First-principles data

With r²SCAN+U, we obtain for NiCr2V3(PO4)6 [P1] a C24 of -8.0 GPa, a C25 of -4.2 GPa, a C26 of -11.3 GPa, a C34 of -8.1 GPa, a C35 of -11.4 GPa and a C36 of -6.4 GPa. Calculations on BaZnAs2O7 [P21/c] with r2SCAN yield an energy above the hull (EAH) of 0.0 meV/atom, a cohesive energy per atom of 4.55 eV atom⁻¹ and a density ρ of 4.78 g/cm3. Calculations on Tl3Ce2BiSe6 [C2/m] with r²SCAN+rVV10 yield a bismuth electric field gradient (Vzz) of -7.83 ×10²¹ V/m², an asymmetry parameter η of the Bi EFG tensor of 0.21, an absolute value of eQV_zz/h at the bismuth nucleus of 79.9 MHz and a Bi NQR frequency ν_NQR (highest line) of 13.3 MHz. With r²SCAN+rVV10, we obtain for CdNiC2O6 [R-3] a magnetization M of 0.20 μB/atom. With r²SCAN+rVV10, against HSE06's band edges, we obtain for the point defect Ag_Ga in CuAu-I ordered InGaAs2 [P-4m2] an acceptor transition level relative to the valence band maximum of 0.12 eV and a depth of the deepest CTL from the closest band edge of 0.13 eV. Calculations on CsNa2YBi2 [P-4] with r2SCAN yield a density ρ of 4.81 g/cm3, a formation energy with respect to competing phases of 31 meV/atom and a cohesive energy per atom of 2.64 eV atom⁻¹. With r²SCAN+rVV10, we obtain for P-3m1 HfTe2(0001) on Fm-3m NaCl(100) a minimum interfacial distance of 3.47 Å and an interface dipole of 0.0411 eV. With r2SCAN, we obtain for LaAuO3 [P21/m] a ΔEf of -2.06 eV atom⁻¹. Calculations on amorphous Zn40Sn31Al19Ga10 oxide with r2SCAN (remark: a learned potential made the glass) yield a low-frequency dielectric constant of 12.280. With r²SCAN with HSE06 band edges, we obtain for C on O's site in Mg2Pt3O8 [C2/m] (site 4i at 0.1 0 0.36) (remark: further charges may be stable) a zero-phonon line energy E_ZPL for capture of a hole by the defect with charge -1 of 2.03 eV, a Franck–Condon relaxation energy on hole trapping by the -1 charge state of 0.52 eV, an average phonon energy for hole capture in charge state -1 of 64 meV, a lower-bound Huang-Rhys factor for capture of a hole by the defect with charge -1 of 8.1, a classical hole capture barrier from the configuration coordinate diagram (initial charge -1) of 1.08 eV and a photoluminescence peak energy for radiative recombination of a valence-band hole with the defect in charge state -1 of 1.51 eV. With r²SCAN+rVV10, we obtain for CoTaTe2 [P21/c] a shortest distance between atoms in adjacent layers of 3.92 Å. Calculations on BaSr2Ti3O9 [P-3m1] (uniaxial strain ε = +1.6% along [11-20]) with PBEsol (remark: doubtful: the result may have an error that comes from the set-up or the analysis) yield a mh* (harmonic average over directions) of 1.180 m_0. Calculations on monocalcium aluminate [Cmcm] with MACE-MPA-0 (machine-learned potential) yield a lowest Γ-point phonon frequency excluding acoustic modes (imaginary reported as negative) of -56.91 cm-1. With r2SCAN, we obtain for ErLuAg2O4 [P-3m1] (remark: 4f levels left out) an energy above the hull (EAH) of 1 meV/atom and a density ρ of 8.18 g/cm3. With r²SCAN+D3(BJ), we obtain for Hf3S5Te [R3] a CBM effective mass of 0.59 m_0. Calculations on As on Si's site next to a vacancy of Si in zinc-blende SiGe [F-43m] (an ordered alloy) with HSE06 (remark: As_Si–v_Si(-3) can rearrange into a lower defect; shallow levels aren't counted) yield a most negative stable charge state of -3 e. Calculations on Sr3Pt8Bi [R3m] with r2SCAN yield a density ρ of 14.2 g/cm3. Calculations on LaAgAl3 [I-4m2] with r2SCAN yield an average atomic basin volume of lanthanum from Bader analysis of 23.7 Å3, an average atomic basin volume of silver from Bader analysis of 26.1 Å3 and an average atomic basin volume of aluminum from Bader analysis of 18.7 Å3. With r2SCAN, we obtain for SrBi6V4O20 [P-1] a ΔEf of -2.11 eV atom⁻¹. With r2SCAN, we obtain for Pa6C5H [C2/m] a 6d orbital population per Pa atom (occupied states) of 2.7, a 5f orbital population per Pa atom (occupied states) of 1.5, a DOS-weighted average of E − EF over occupied Pa 5f states of -1.48 eV, a 2p orbital population per C atom (occupied states) of 2.9, a DOS-weighted average of E − EF over occupied C 2p states of -2.50 eV and a 1s orbital population per H atom (occupied states) of 1.0. In experiments on BaMoO4 (I41/a), the formation enthalpy is -1550 kJ/mol (scheelite, tetragonal, powder, 298.15 K, solution calorimetry). Calculations on tetragonal barium molybdate with optB86b-vdW yield a ΔEf of -2.72 eV atom⁻¹. Calculations on InAl3Sb2As2 [Cm] with HSE06 yield a theoretical direct band gap of 0.645 eV. Calculations on the point defect Mg_Ti (site 2 of 3) in Ti4Mo3Al9 [P4/mmm] (on 1 of 8 sublattice sites) with PBEsol yield a DOS within ~0.4 eV of EF of 0.654 states/eV per atom. Calculations on the TiN(100) (Fm-3m)/OsSb2(101) (Pnnm) interface with r²SCAN+rVV10 (remark: this method failed a lab check: work of separation) yield a W_sep of 1.52 J m-2. With r2SCAN, we obtain for CaYRh4Ge4 [P4/mmm] a ρλ product along the least favorable axis of 19.8 ×10⁻¹⁶ Ω m². Calculations on Sc6AlN7 [Immm] with HISS yield a lowest Γ-point phonon frequency excluding acoustic modes (imaginary reported as negative) of -95.55 cm-1. Calculations on Ba4Zn [I4/mmm] with r2SCAN yield a mean Bader charge on barium atoms of 0.36 e and a mean Bader charge on zinc atoms of -1.45 e. With r²SCAN with HSE06 band edges, we obtain for interstitial P in InAl3P4 [P-43m] (in the growth that favours it most) (remark: further charges may be stable) a charge-state +3 formation energy (EF at the VB maximum) of 1.64 eV, a charge-state +2 formation energy (EF at the VB maximum) of 1.73 eV, a charge-state +1 formation energy (EF at the VB maximum) of 1.67 eV, a charge-state 0 formation energy (EF at the VB maximum) of 3.26 eV and a charge-state -1 formation energy (EF at the VB maximum) of 4.82 eV. With r²SCAN+U, we obtain for Mg30CoTiO32 [P4/mmm] a magnetization M of 0.05 μB/atom. Calculations on SbSe2 [P-3m1] with r²SCAN+rVV10 yield a T_vis of a 10 nm film of 49 %, an energy width ΔE of the hyperbolic window of 0.14 eV and an average interband contribution to Im(ε) in the 800–2500 nm range of 2.8. With r2SCAN, we obtain for La2RuC4 [Ibam] a bulk modulus of 129 GPa. Calculations on LiTl(SeO4)2 [C2/m] with r²SCAN shifted to the HSE06 gap yield a direct optical absorption onset E_onset at 1 μm⁻¹ of 4.06 eV, a theoretical absorption edge offset above Eg of 0.89 eV, a direct optical absorption onset E_onset at 10 μm⁻¹ of 4.53 eV, a linear absorption coefficient (direct transitions, 589 nm) of 0.00 per μm and a photovoltaic efficiency limit of a 0.5 μm film from direct optical transitions of 0.9 %.